Computed values

| compound | symmetry | theory | result | experiment |
|---|---|---|---|---|
| Cu$_{2}$NiSiS$_{4}$ | Fmm2, orthorhombic | r²SCAN | S$_{vib}$ at 50 K 20.8 J/(mol K); S$_{vib}$ at 100 K 66.4 J/(mol K); S$_{vib}$ at 200 K 152.8 J/(mol K); S$_{vib}$ at 298 K 218.4 J/(mol K); S$_{vib}$ at 600 K 348.0 J/(mol K); S$_{vib}$ at 1000 K 448.0 J/(mol K) | - |
| tetragonal indium sulphide (In2S3) | - | r²SCAN | volume V at T = 300 K 24.31 Å³ per atom; theoretical density at a temperature of 300 K 4.45 g/cm³; bulk modulus without zero-point or thermal effects 57 GPa; inverse compressibility at 0 K 56 GPa; inverse compressibility at 300 K 55 GPa; heat capacity at constant pressure (T = 300 K) 116.0 J/(mol K) | volume = 23.49 Å³/atom (293 K, diffraction), density = 4.61 g/cm³ (β), bulk modulus = 63 GPa (powder, high-pressure X-ray diffraction), heat capacity = 118 J/(mol K) (298.15 K, evaluated compilation) |